r2SCAN run on Si2ON2 [Pbcn] finished: modulus of elasticity in shear = 102 GPa, Young's modulus of elasticity = 243 GPa [observed: Si2ON2 (Cmc21): shear modulus 90.6 GPa (polycrystal, 100% dense, ultrasonic pulse-echo overlap and resonance), Young's modulus 220 GPa (ceramic, hot-pressed)]
r2SCAN run on Sc2TiNiIr2Al3 [Amm2] finished: modulus of elasticity in shear = 60.5 GPa, Young's modulus of elasticity = 160 GPa, lateral contraction ratio ν = 0.32, mass per unit volume = 7.72 g/cm3, B = 147 GPa, Ranganathan–Ostoja-Starzewski anisotropy index = 1.1
r2SCAN run on potassium thallium bismuth fluoride KTlBiF6 [Cmmm] finished: modulus of elasticity in shear = 28 GPa, Young's modulus of elasticity = 73 GPa
r2SCAN run on Nb12Mn3Ru intermetallic [Pm-3m] finished: modulus of elasticity in shear = 67 GPa, Young's modulus of elasticity = 175 GPa
r2SCAN run on sodium tin oxide Na2SnO3 [C2/c] finished: modulus of elasticity in shear = 61.8 GPa, Young's modulus of elasticity = 152 GPa, lateral contraction ratio ν = 0.23, mass per unit volume = 4.90 g/cm3, B = 91.8 GPa, Ranganathan–Ostoja-Starzewski anisotropy index = 0.47
r2SCAN run on Pd13Ge2 [P-1] finished: modulus of elasticity in shear = 33 GPa, Young's modulus of elasticity = 92 GPa
r²SCAN+U run on TiMnO3-II finished: modulus of elasticity in shear = 75 GPa, Young's modulus of elasticity = 197 GPa
r²SCAN+U run on CoBO3 [R-3c] finished: modulus of elasticity in shear = 162 GPa, Young's modulus of elasticity = 397 GPa, lateral contraction ratio ν = 0.23, mass per unit volume = 4.99 g/cm3, B = 234 GPa, Ranganathan–Ostoja-Starzewski anisotropy index = 0.51